Computed values

Sn₂LuCsO₆ [P6₃/mcm]
functional: HSE06
theoretical energy gap: 4.4 eV

PdCaSb [F4̄3m]
functional: r²SCAN
intermediate-to-maximum principal plasma frequency ratio: 1
color coordinate difference a* − b*: 11

Sn₃Au₄Cs [P4/mmm], (1 0 2) face
functional: PBE
electron work function: 3.7 eV

B₂NAs [P4̄m2], -1% (001) biaxial strain
functional: HSE06
theoretical energy gap: 0.8 eV

InScAl₂N₄ [P4mm]
functional: PBEsol
theoretical energy gap: 0.5 eV

omega-titanium, -1.5% (0001) biaxial strain
functional: PBEsol
lowest Γ-point phonon frequency excluding acoustic modes (imaginary reported as negative): 128.5 cm-1
phonon-limited basal-plane resistivity at 300 K: 40.67 uOhm cm
ρ_c (phonon-limited, 300 K): 42.39 uOhm cm
electron-phonon coupling constant λ: 0.473
conduction-electron mean free path at 300 K: 3.281 nm
observed: unstrained Ti (P63/mmc): resistivity 45.35 μΩ cm (single crystal, in the basal plane, 273 K), electron–phonon coupling constant 0.38 (by McMillan's formula, from Tc and Debye temperature, mu* = 0.13); unstrained Ti (hexagonal, P63/mmc): resistivity 48 μΩ cm (single crystal, along c, 298 K)

antiperovskite Na₃OCl, +1% (001) biaxial strain
functional: PBEsol
lowest Γ-point phonon frequency excluding acoustic modes (imaginary reported as negative): 65.44 cm-1

Fe₄BiLa₃O₁₂ [Pm]
functional: r2SCAN+U
net spin moment: 0.0 Bohr magnetons per atom

powellite (calcium molybdenum oxide)
functional: PBEsol
K_0: 82 GPa
observed: bulk modulus 80.5 GPa (single crystal, 298 K, Reuss value from single-crystal elastic constants)

Fe₃VTa₂Sb₃ [Imm2]
functional: r2SCAN+rVV10
D_calc: 10.47 g cm⁻³
ΔE vs. competing phases: 29 meV atom⁻¹
crystal binding energy relative to isolated atoms: 5.14 eV atom⁻¹

RbSiN2H [Cmce]
functional: r2SCAN+rVV10
theoretical minimum direct band gap: 3.03 eV

Ta5B12 [R-3m], no spin
functional: r²SCAN
E_f: -0.7 eV atom⁻¹

Cu₂Ni₂Ru [C2/m], -3% (100) biaxial strain
functional: PBEsol
DOS near E_F (about ±0.2 eV): 1.131 states/eV per atom
spin polarisation near the Fermi level: -20.64 %
highest spin moment of any atom: 0.902 μB
E_strained − E_unstrained: 18.38 meV atom⁻¹
mean in-plane stress σ_∥ (positive = tensile): -8.900 GPa

TaNb₃N₄ [P6̄m2], constrained to the Nb₃VN₄ lattice
functional: PBEsol
theoretical energy gap: 0.0 eV

MoWS₂Se₂ [Cm], nanosheet, 1 layer thick
functional: PBE+D3(BJ)
cleavage energy: 0.6 J/m²

Pt₃NaB [P6/mmm]
functional: r²SCAN
V/N: 15 Å3/atom
observed: volume 14.67 Å³/atom (diffraction)

GaAs:Be ([Be] = 10^19.5 cm⁻³, growth temperature 550 °C, anion share 0.7)
functional: r2SCAN
log10 p (cm^-3): 19.50
log10 of the compensating charge concentration in cm⁻³: 12.78
dopant chemical potential relative to saturation: -0.282 eV

BaSrRh4Ge4 [C2/m]
functional: PBEsol
θ_D from elastic constants: 322.3 K

Al₂Mo [P6/mmm]
functional: rSCAN
remark: doubtful: it includes the strain energy of another functional's geometry
E_f: -0.2 eV atom⁻¹

delafossite copper indium oxide [R3̄m], under an applied pressure of 1.5 GPa
functional: PBEsol
ΔV/V: -1.269 %

ZrTe₃ (zirconium tritelluride) [P2₁/m]
functional: r2SCAN+D4
D_calc: 6.58 g cm⁻³
ΔE vs. competing phases: -10 meV atom⁻¹
DOS at E_F: 0.30 per eV per atom
observed: density 6970 kg/m³

wurtzite aluminum monophosphide [P6₃mc]
functional: PBE
V/N: 21 Å3/atom

Re₃Ta₂ [R3̄m]
functional: r²SCAN
DOS near E_F (about ±0.2 eV): 0.570 states/eV per atom
Voigt–Reuss–Hill shear modulus: 156.8 GPa
VRH-averaged elastic modulus E: 402.6 GPa
elastic stiffness coefficient c11: 525.7 GPa
elastic stiffness coefficient c12: 221.1 GPa
elastic stiffness coefficient c13: 195.6 GPa

Sb₂O₃ (antimony sesquioxide) [I2₁3]
functional: PBE
V/N: 41 Å3/atom
observed: Sb2O3 (Fd-3m): volume 17.17 Å³/atom (diffraction)

NdNbO4 [C2/c]
functional: r2SCAN, quasi-harmonic to first order
α_V/3 at 300 K (r2SCAN): 15.7 ×10⁻⁶ K⁻¹
mean linear CTE (300–1000 K, r2SCAN): 16.8 ×10⁻⁶ K⁻¹
Grüneisen γ (300 K, r²SCAN): 2.02
isochoric temperature derivative of pressure at 300 K from r2SCAN: 4.77 MPa/K
observed: linear thermal expansion coefficient 10.3 10⁻⁶/K (fergusonite, dilatometry)

Cd₂SrSb₂ [P3̄m1]
functional: r²SCAN
V/N: 31 Å3/atom
observed: volume 30.04 Å³/atom (diffraction)

Al₂NP [R3m]
functional: PBE
lowest Γ-point phonon frequency excluding acoustic modes (imaginary reported as negative): 151.6 cm-1

AlBNP [P3m1], -0.5% strain applied along the [112̄0] axis
functional: HSE06@PBE
theoretical energy gap: 2.0 eV

MnCu₃O₅ [P2/m], transition: Curie
functional: PBE force theorem
Curie-Weiss temperature Θ_CW from force-theorem exchange parameters: -435 K

Fe₂Ca₂NaO₅ [C2]
functional: r2SCAN+U
largest site-resolved magnetic moment: 4.03 μB
net magnetization: 0.00 T
magnetic energy difference ΔE = E_other − E_FM (lowest-energy other order): -3.2 meV per magnetic atom

InMg₃Ba [I4mm]
functional: r²SCAN
V/N: 31 Å3/atom

ZrKRb₂OF₅ [I4mm]
functional: HSE06
theoretical energy gap: 6.3 eV